First-principles data

crystal  symmetry  case  functional  remark  result  experimental value
ZrTiC2  R-3m  -  r2SCAN meta-GGA  -  permittivity at 633 nm (ε1) 5.2; permittivity at 633 nm (ε2) 16  -
lanthanum tantalum oxynitride  #1  -  r2SCAN meta-GGA  -  energy above hull 0.0 meV/atom; cohesive energy 7.11 eV/atom; density 9.08 g/cm³; formation energy with spin-orbit coupling -2.248 eV/atom  -
Mo₂CaSrO₈  #119  -  r2SCAN meta-GGA  -  largest longitudinal e 0.03 C/m²; largest longitudinal d 0.7 pC/N; largest shear d 2.4 pC/N; size of hydrostatic d 0.0 pC/N; largest longitudinal g 10.6 mV m/N; largest thickness coupling k2 0.0 %  -
AgPuH2Cl8  P-1  -  r²SCAN+rVV10  -  other spins edge below the valence band top 0.03 eV; other spins edge above the conduction band bottom 1.79 eV  -
Sn₂PdGd  #129  -  WC  -  density of states within about 0.2 eV of the Fermi level 0.531 states/eV per atom; spin polarisation near the Fermi level -6.56 %; largest spin moment on one atom 7.195 μB  -
Pt₄Pd₂Mg₂P  #139  -  r2SCAN meta-GGA  -  mean Bader charge (Mg) 1.65 e; mean Bader charge (Pd) -0.37 e; mean Bader charge (Pt) -0.78 e; mean Bader charge (P) 0.57 e  -
PbAgLi₂Cl₆  #15  -  r²SCAN+rVV10  -  field gradient Vzz (Li) 0.034 ×10²¹ V/m²; field gradient's asymmetry (Li) 0.67; quadrupole coupling size (Li) 0.033 MHz; highest NQR line (Li) 0.018 MHz; field gradient Vzz (Ag) 2.82 ×10²¹ V/m²; field gradient's asymmetry (Ag) 0.82  -
Na2LiB5P2O14  P21/m  -  r2SCAN meta-GGA  -  electron mass (along b) 0.56 m_e; electron mass (at 2° from [10−1]) 0.72 m_e; electron mass (along [101]) 0.74 m_e  -
AlInN₂(100) [wurtzite (11-20)] contacted by V₂AlC(0001)  -  -  r²SCAN+rVV10 with HSE06 band edges  this method failed a lab check: a barrier's change between two metals on one substrate  electron barrier 0.0188 eV; hole barrier 2.50 eV  -
Al₃MnLa₃Si₂  #189  -  r2SCAN meta-GGA  -  elastic constant (C11) 106 GPa; elastic constant (C12) 41.1 GPa; elastic constant (C13) 54.4 GPa; elastic constant (C33) 149 GPa; elastic constant (C44) 79.5 GPa  -
wolframite indium niobate  -  -  HSEsol  -  bulk modulus 196 GPa  bulk modulus 179 GPa (powder, synchrotron X-ray diffraction under pressure)
ordered Hf₀.₅Zr₀.₅O₂  #7  scandium–lanthanum defect pair (Sc_{Hf}–La_{Hf}), an ordered alloy  HSE06 hybrid DFT  the host may rearrange around La_Hf–Sc_Hf(+1)  net spin moment (charge +1) 1 μB  -
SrMgSbF  P4/nmm  (102) surface, ending in MgF over Sb, from the bulk band edges  HSE06 hybrid DFT  -  surface electron affinity 2.48 eV  -
NbFe₂Ba₃O₉  #164  -  r²SCAN+U  without LO-TO splitting  highest zone-center phonon 751 cm⁻¹  -
Ga₂ZnCuLi₄  #115  -  r2SCAN meta-GGA  -  colour CIELAB (L*) 94; colour CIELAB (a*) -15; colour CIELAB (b*) 55; colour CIELAB (C*) 57  -
arsenic(III) selenide  #166  -  HSE06 + spin-orbit coupling  -  undoped conductivity over relaxation time (a, 600 K) 0.0081 ×10¹⁸ per Ω m s; undoped conductivity over relaxation time (a, 900 K) 0.18 ×10¹⁸ per Ω m s; undoped conductivity over relaxation time (c, 600 K) 0.0031 ×10¹⁸ per Ω m s; undoped conductivity over relaxation time (c, 900 K) 0.069 ×10¹⁸ per Ω m s  -
BiAlO₃  #12  +2% biaxial strain in the (001) plane  LDA (VWN)  -  computed smallest direct gap 3.168 eV  -
Fe₇Ge₄  #63  -  r2SCAN meta-GGA  -  mean Bader charge (Fe) 0.19 e; mean Bader charge (Ge) -0.33 e  -
Rh₃TiSc₂  #65  -  HSE03  -  volume 15.9 Å³ per atom  -
BeY₂O₄  #62  -  r²SCAN, of the electrons alone, at long wavelengths  -  birefringence 0.032; refractive index 1.875  -
half-Heusler NiTbSb  -  -  r2SCAN meta-GGA  -  bulk modulus 99 GPa  -
AlNb₂B₆  #191  -  r²SCAN+rVV10, from the Fermi surface  -  mean plasma frequency 5.69 eV  -
cadmium(II) sulfate  #63  holes  HSE06 + spin-orbit coupling  -  Seebeck coefficient at 300 K (doping 1e+18 per cm³) 584 μV/K; Seebeck coefficient at 300 K (doping 1e+19 per cm³) 388 μV/K; Seebeck coefficient at 300 K (doping 1e+20 per cm³) 209 μV/K; Seebeck coefficient at 300 K (doping 1e+21 per cm³) 100 μV/K  -
Sn2P2Se6  Pc  -  r²SCAN+rVV10 and r²SCAN  -  largest shear thickness coupling k2 7.1 %; largest clamped film e31f 0.57 C/m²; largest harvesting figure 1.0 GPa  -